Computed values

| Crystal | Space group | System | Method | Remark | Result | expt. |
|---|---|---|---|---|---|---|
| cubic VCoCuAl | F4̄3m | - | r2SCAN meta-GGA | - | interband ε2 (0.5 eV) 51; interband ε2 (0.75 eV) 54; interband ε2 (1 eV) 55; interband ε2 (1.25 eV) 37; interband ε2 (1.5 eV) 27; interband ε2 (2 eV) 17 | - |
| double perovskite Ba₂MgMoO₆ | - | interstitial hydrogen atom (Hᵢ) | r2SCAN with HSE06 band edges | further charges may be stable | unpaired electrons (charge +1) 0.00; unpaired electrons (charge 0) 1 | - |
| Nb2W4Mo3 | P-3m1 | - | TM | - | density of states within about 0.2 eV of the Fermi level 0.460 states/eV per atom | - |
| monoclinic Sr₂UF₈ | C2/m | - | r2SCAN+U | - | sizes of spin moments (with spin-orbit coupling, U) 1.59 μB | - |
| film of NaF (100) on LaCuO₂ (011̄2) | - | - | r2SCAN+rVV10 | - | work of separation 0.533 J/m²; shortest distance across 2.35 Å; interface dipole -0.855 eV | - |
| orthorhombic Sc₆Co₂Sn | Immm | - | r2SCAN meta-GGA | - | formation energy -0.3 eV per atom | - |
| zinc-blende InSb | F-43m | -1% uniaxial strain along [110] | PET-OMAD-S+D3(BJ) (machine-learned potential) | without LO-TO splitting | highest zone-center phonon 186 cm⁻¹ | unstrained InSb (F-43m): highest zone-centre phonon = 184.8 cm⁻¹ |
| Ra2Pd2Au | Cmce | - | r2SCAN, harmonic | - | lowest optical phonon at Γ (negative if imaginary) by r2SCAN 36 cm⁻¹; highest phonon at Γ without the LO shift by r2SCAN 153 cm⁻¹; lowest phonon among the waves that double the cell (negative if imaginary) by r2SCAN 22 cm⁻¹; most imaginary phonon (negative, or 0 if there is none) by r2SCAN 0 cm⁻¹; top of the phonon spectrum by r2SCAN 153 cm⁻¹; mean phonon frequency by r2SCAN 73 cm⁻¹ | - |
| monoclinic Ba₃Ti₄O₉ | C2 | - | r2SCAN+U | - | largest atomic moment 0.65 μB; magnetisation 0.00 T; lead of parallel spins over the best other order -2 meV per magnetic atom | - |
| orthorhombic Y₃AsS₂ | Immm | - | r2SCAN meta-GGA | - | field gradient Vzz (As) -1.18 ×10²¹ V/m²; field gradient's asymmetry (As) 0.31; quadrupole coupling size (As) 8.90 MHz; highest NQR line (As) 4.52 MHz; field gradient Vzz (S) 0.33 ×10²¹ V/m²; field gradient's asymmetry (S) 0.82 | - |
| triclinic lithium pyroarsenate | P1̄ | T/K = 300 | r2SCAN meta-GGA | - | median free path (heat carriers) 53 nm; median speed (heat carriers) 2.8 km/s; median lifetime (heat carriers) 16 ps | - |
| monoclinic InAl₂P₂Bi | Cm | lattice parameters set to InAl₂P₂Sb values | r2SCAN meta-GGA | - | mean distance to the nearest neighbour 2.437 Å; mean distance from the Bi site to its 4 nearest neighbours 2.716 Å | - |
| Ba2HOBr | P3m1 | at 300 K | r2SCAN+rVV10 | - | frequency below which heat is carried (50%) 52 cm-1; frequency below which heat is carried (90%) 90 cm-1 | - |
| Ba18Sr35HgO54 | P1 | - | r2SCAN meta-GGA | - | magnetic moment 0.0 μB per atom | - |
| trigonal GaGeSb | P3̄m1 | neutral missing antimony atom (VSb), 24-atom supercell, elemental reference states | SevenNet-l3i5 (machine-learned potential) | doubtful | formation energy 1.7 eV | - |
| SrCa2Fe2O5Cl2 | I4/mmm | - | r2SCAN meta-GGA | - | bulk modulus 72 GPa | - |